Compound	Space group	lab value	Functional	Remark	Result
LaI3	Cmcm	band gap 3.3 eV	G0W0 with the Bethe-Salpeter equation (from r2SCAN)	estimated for the indirect exciton, with the direct one at 3.57 eV	computed optical band gap (G0W0-BSE) 3.32 eV
CaSiN2	I-42d	CaSiN2 (orthorhombic, Pbca): optical gap 4.16 eV (approximate value, diffuse reflection spectrum)	G0W0 with the Bethe-Salpeter equation (from r2SCAN)	estimated for the indirect exciton, with the direct one at 5.82 eV	computed optical band gap (G0W0-BSE) 5.58 eV
geikielite (MgTiO3)	-	band gap 3.7 eV (298 K)	G0W0 with the Bethe-Salpeter equation (from r2SCAN)	-	computed optical band gap (G0W0-BSE) 4.83 eV; lowest G₀W₀-BSE excitation energy at Q = 0 4.85 eV; computed exciton binding energy included in the optical gap 1.08 eV
Y2O2(O2)	C2/m	-	G0W0 with the Bethe-Salpeter equation (from r2SCAN)	estimated for the indirect exciton, with the direct one at 4.85 eV	computed optical band gap (G0W0-BSE) 4.68 eV